Computed values

With DFT (r2SCAN), we obtain for tetragonal Ce1 P2 Ru2 (I4/mmm) a density ρ of 8.31 g/cm3, a decomposition energy ΔEd (compound minus competing phases) of -22 meV per atom, an E_coh of 5.78 eV/atom and a D(EF) of 0.61 per eV per atom.

With r2SCAN+rVV10, we obtain for Ta2CTe2 (P-3m1) a width of the energy window where the principal components of Re ε differ in sign of 0.00 eV, a CIELAB chroma C*ab of 11, a perceptual lightness L* of 68, an a* value of 8, a CIE b* of -7 and a minimum ħω_p over polarizations of 1.02 eV.

Calculations on tetragonal Ba2 P4 Si1 (I-42d) with DFT (r2SCAN) yield a calculated minimum direct band gap of 1.54 eV.

Calculations on cubic C1 Zn1 Zr3 (Pm-3m) (wavelength: 633, thickness: 10) with PBEsol, for the best-conducting or the mean polarisation (remark: above a zero of ε1 at 0.66 eV that is too damped to count) yield a lowest plasmon energy (best-conducting or mean polarization) of 15.64 eV.

Calculations on cubic Cu3 P2 Zn1 (Pn-3m) with a learned potential, quasi-harmonic to first order, on a structure that the potential relaxed and DFT didn't yield a MLIP-predicted c-axis CTE at room temperature of 15.4 ppm/°C.

With r2SCAN+rVV10, we obtain for CaCdSb2 (P4/nmm) an E_form of -0.62 eV/atom.

With PET-OMAD-S (machine-learned potential), we obtain for α-trilithium antimonide an atomic volume of 19.2 Å3/atom. Experimentally, it has a volume of 19.88 Å³/atom (diffraction).

Calculations on rhombohedral elemental bismuth (R-3m) (at 4 GPa) with DFT-PBE yield an atomic volume of 33.2 Å3/atom. As measured, Bi (R-3m) at ambient pressure has a volume of 35.38 Å³/atom (diffraction).

Calculations on Sb2O3 (P42/m) with DFT-PBE yield a decomposition energy ΔEd (compound minus competing phases) of 134 meV per atom.

Calculations on rhombohedral In1 Na1 Se2 (R-3m) (+2.4% biaxial strain in the (0001) plane) with DFT-PBE yield an E(ε) − E(0) of 8.097 meV per atom and a mean in-plane stress σ∥ (positive = tensile) of 2.059 GPa.

With AM05, we obtain for InAlAsP (Cm) (remark: doubtful: it includes the strain energy of another functional's geometry) an E_form of -0.32 eV/atom.

Calculations on cubic boron monoarsenide (+1.5% uniaxial strain along [111]) with PBE+D3(BJ) yield a reciprocal of the direction-averaged inverse hole effective mass of 0.233 m0, an E(ε) − E(0) of 3.095 meV per atom and a σ_uniaxial (tensile > 0) of 4.867 GPa.

Calculations on tetragonal H1 Mn2 Pd1 (I-4m2) with DFT (r2SCAN) yield a transport spin polarisation Pt of 32 %, a ħω_p (minimum over directions) of 4.31 eV, a maximum directional plasma frequency ωp,max of 4.63 eV, a ρλ figure of merit of 14.5 10⁻¹⁶ Ω m², a best-axis resistivity scaling figure of merit ρ0 × λ of 12.2 10⁻¹⁶ Ω m² and a ρ × λ (worst-case axis) of 16.0 10⁻¹⁶ Ω m².

Calculations on tetragonal Br1 Cl1 H2 Sr2 (P4mm) with DFT (LDA) yield an E_mix (ref. SrHCl and SrHBr, both P4/nmm) of 7.149 meV per atom.

With DFT (r2SCAN), we obtain for Sc3Zr2Si3 (P63/mcm) a density ρ of 4.24 g/cm3, a decomposition energy ΔEd (compound minus competing phases) of 50 meV per atom, an E_coh of 5.48 eV/atom and a D(EF) of 0.83 per eV per atom.

With DFT (r2SCAN), we obtain for Ba2FeTaO6 (Fm-3m) a density ρ of 7.55 g/cm3, a decomposition energy ΔEd (compound minus competing phases) of -32 meV per atom and an E_coh of 6.30 eV/atom.

Calculations on ZrSeS2 (Pm) with r2SCAN+rVV10, averaged at 300 K yield a mean hole effective mass mh* of 1.68 m0.

Calculations on monoclinic LiBH₄ (lithium tetrahydridoborate) (Cc) with DFT (r2SCAN) yield a highest longitudinal piezoelectric stress constant of 0.54 C m⁻², a maximum effective transverse piezoelectric coefficient e31,f of 0.38 C m⁻² and a max. harvester FoM e31,f²/ε of 1.4 GPa.

Calculations on a nanosheet of Sc2 Se1 Te2 (two layers, turned 180°, Te over Se) with PBE+D3(BJ) yield a bilayer binding energy of 0.270 J/m².

With MACE-MPA-0 (machine-learned potential), we obtain for tetragonal N3 Ti1 Zr2 (I4/mmm) an E_form of -1.70 eV/atom.

With DFT (r2SCAN), we obtain for alpha-calcium metal a resistivity ρ at 300 K of 5.9 uOhm cm. When Ca (Fm-3m) is measured, the resistivity is 3.42 μΩ cm (298 K).

With r2SCAN+rVV10, we obtain for hexagonal As4 Br1 K1 O6 (P6/mmm) an atomic volume of 17.5 Å3/atom. When it is measured, the volume is 17.91 Å³/atom (diffraction).

Calculations on monoclinic Er1 K3 O3 (C2/m) with hybrid DFT (HSE06) (remark: 4f levels left out) yield a calculated band gap of 3.70 eV.

With hybrid DFT (HSE06), we obtain for rhombohedral KGeCl₃ (potassium trichlorogermanate) (R-3) a calculated minimum direct band gap of 4.61 eV.

With DFT (r2SCAN), we obtain for B33 ZrNi an atomic volume of 16.5 Å3/atom. As measured, it has a volume of 16.65 Å³/atom (diffraction).

Calculations on MgZn2SSe2 (I-4m2) with PET-OMAD-S (machine-learned potential) yield an atomic volume of 22.4 Å3/atom.

Calculations on orthorhombic La₂S₃ (dilanthanum trisulfide) (Cmcm) with r2SCAN+rVV10 yield an E_form of -2.46 eV/atom. Measurements on La2S3 (phase not stated) find a formation enthalpy of -1180 kJ/mol (298 K, solution calorimetry).

With r2SCAN+rVV10, for the best-conducting or the mean polarisation, we obtain for hexagonal ThTe (thorium monotelluride) (P-6m2) (remark: above a zero of ε1 at 0.20 eV that is too damped to count) a lowest plasmon energy (best-conducting or mean polarization) of 2.34 eV.

Calculations on zinc-blende InP (F-43m) with DFT (LDA) yield a CBM effective mass of 0.04 m0. In the lab, it shows an electron mass of 0.077 m_e (conductivity).

With DFT (r2SCAN), we obtain for hexagonal Ni2 Y1 Zn7 (P6/mmm) a density ρ of 7.46 g/cm3, an E_coh of 2.65 eV/atom and a D(EF) of 0.36 per eV per atom.

With hybrid DFT (HSE06), we obtain for tetragonal C7 Ca3 Sc2 (I4/mmm) a calculated minimum direct band gap of 0.63 eV.

With PBE+D3, we obtain for GaInBP3 (P3m1) an atomic volume of 19.2 Å3/atom.